{"compound": "UFe₂SiC", "space_group": "No. 63", "method": "GGA-PBEsol", "average volume per atom [Å3/atom]": 12.5}
{"compound": "triclinic Mg₂B₂O₅", "method": "r2SCAN meta-GGA", "calculated VBM–CBM gap [eV]": 6.04}
{"compound": "Na3PaTe4", "space_group": "Cmmm", "method": "r2SCAN+rVV10", "total magnetic moment per atom [μB per atom]": 0.00}
{"compound": "Li₂AgAu", "space_group": "No. 225", "method": "GGA-PBEsol", "DOS within ~0.2 eV of EF [states/eV per atom]": 0.269, "average vF [10⁵ m/s]": 9.785}
{"compound": "NaTaO₃", "space_group": "No. 161", "method": "r2SCAN meta-GGA", "static dielectric constant ε0": 87.7, "experiment": "NaTaO3 (Pnma): static permittivity 113.8 (polycrystal, microwave measurement at 3.52 GHz)"}
{"compound": "La₃ZrBi₂Sb₃", "space_group": "No. 193", "system": "wavelength: 633, thickness: 10", "method": "r2SCAN+rVV10, from the optical spectrum", "Drude plasma frequency [eV]": 3.11}
{"compound": "IrAl₃", "space_group": "No. 223", "method": "PBEsol with the coupling to phonons", "γ [mJ/(mol K²)]": 2.21}
{"compound": "IrAgCu₂", "space_group": "No. 119", "method": "MACE-MPA-0 (machine-learned potential)", "remark": "without LO-TO splitting", "ω_max(Γ) [1/cm]": 200}
{"compound": "Hf₂InB", "space_group": "No. 194", "method": "r2SCAN meta-GGA", "formation enthalpy [eV per atom]": -0.51}
{"compound": "NaBaBi", "space_group": "No. 189", "method": "r2SCAN+rVV10, at 0 K, by one route", "spontaneous polarization Ps [μC/cm²]": 0.0}
{"compound": "SiO₂-LAU at T = 225 K and p = 2 bar", "method": "PBE-D3(BJ)", "energy ΔE above the quartz-type phase [kJ/mol per T]": 11.5}
{"compound": "LiPt", "space_group": "No. 194", "method": "GGA-PBEsol", "electrical resistivity at 300 K [uOhm cm]": 4.3}
{"compound": "RbTl3SnTe4", "space_group": "P-43n", "method": "r2SCAN+rVV10", "density [g/cm3]": 6.22, "decomposition energy ΔEd (compound minus competing phases) [meV atom⁻¹]": 54, "cohesive energy Ec [eV per atom]": 2.83}
{"compound": "ordered Ba₀.₂₅Ca₀.₇₅Se", "space_group": "No. 194", "method": "GGA-PBE", "density [g/cm3]": 4.15, "decomposition energy ΔEd (compound minus competing phases) [meV atom⁻¹]": 34, "cohesive energy Ec [eV per atom]": 4.27}
{"compound": "LuTe₄", "space_group": "No. 129", "method": "r2SCAN+rVV10", "formation enthalpy [eV per atom]": -0.72}
{"compound": "trigonal Cs₃Sb₂Cl₉", "space_group": "No. 164", "method": "r2SCAN+rVV10, averaged at 300 K", "mean hole effective mass mh* [m₀]": 0.91}
{"compound": "diamond-cubic Ge(111) slab", "system": "slab thickness 19.7 Å, H-passivated", "method": "WC", "conduction band minimum below the vacuum level [eV]": 4.08}
{"compound": "BaZnB2O5", "space_group": "C2", "method": "r2SCAN meta-GGA", "formation enthalpy [eV per atom]": -2.61}
{"compound": "CdHg₂Te₃(010) slab", "space_group": "No. 44", "system": "20.8 Å thick", "method": "GGA-PBEsol", "E_vac − E_VBM [eV]": 4.99}
{"compound": "beta-MnO₂", "method": "G0W0@HSE06", "minimum direct quasiparticle gap within a single spin channel (G_0W_0, HSE06 starting point) [eV]": 1.80, "CBM spin splitting ΔE_CBM (G₀W₀/HSE06) [eV]": 0.00, "exchange splitting of the valence band maximum from G0W0 on top of HSE06 [eV]": 0.00}
{"compound": "CaPd₂Si₂", "space_group": "No. 139", "system": "with the lattice vectors of CaPd₂As₂", "method": "r2SCAN meta-GGA", "average nearest-neighbor distance ⟨dNN⟩ [Å]": 2.665, "⟨d⟩ from the Si site to its 5 NNs [Å]": 2.515}
{"compound": "K₂TlSbS₃", "space_group": "No. 198", "method": "GGA-PBEsol", "density [g/cm3]": 4.06}
{"compound": "BaBr₂", "space_group": "No. 160", "method": "r2SCAN meta-GGA", "density [g/cm3]": 3.85, "decomposition energy ΔEd (compound minus competing phases) [meV atom⁻¹]": 228, "cohesive energy Ec [eV per atom]": 3.88, "experiment": "BaBr2 (Pnma): cohesive energy 3.97 eV per atom; BaBr2 (orthorhombic, Pnma): density 4.78 g/cm³"}
{"compound": "AuIn₂", "space_group": "No. 225", "method": "GGA-PBEsol", "average volume per atom [Å3/atom]": 23.4, "experiment": "volume 22.91 Å³/atom (diffraction)"}